Calculated properties

Crystal & Case & Method & Linear-response Curie temperature TC [K] & expt. \\
\hline
Heusler Rh2MnPb & transition: Curie & PBE linear response, Monte Carlo & 410 & Curie temperature = 338 K \\